First-principles data

MgSe (magnesium selenide) in I4/mcm, No. 140; DD-RSH-CAM with spin-orbit coupling; calculated band gap 3.8 eV; vs experiment: MgSe (zincblende, F-43m): band gap = 4.0 eV
GaS in R-3m; mTASK; calculated band gap 2.9 eV; vs experiment: GaS (3-layer polytype, R-3m): band gap = 2.55 eV (film, room-temperature photoluminescence)
YLiSe₂ in R-3m, No. 166, same cell size and shape as LiYS₂; HSE; calculated band gap 1.6 eV
C₁₀H₁₂N₂O₈S₂ in P-1, No. 2, (001)-plane biaxial strain: -2%; r2SCANh; calculated band gap 4.8 eV
LiO in P42/mmc; BLYP; calculated band gap 0.0 eV; vs experiment: LiO (P63/mmc): optical gap = 3.0 eV (powder, 295 K, UV/Vis diffuse reflectance)
In₄Mg₂ScSr in R-3m, No. 166; r²SCAN; calculated band gap 0.0 eV
CaBe2N2 in I4/mcm; HSE; calculated band gap 3.7 eV
PdAl3 in P63/mmc; GGA-PBEsol; calculated band gap 0.0 eV
Th4C3N in R-3m; r²SCAN; calculated band gap 0.0 eV
Nb₂Ti₂CN₃ in P4mm, No. 99; HSEsol; calculated band gap 0.0 eV
Cd₃BeSe₄ in R3m, No. 160; HSE; calculated band gap 1.8 eV
Si₂Te₂I in P-1, No. 2; r2SCAN+rVV10; calculated band gap 1.5 eV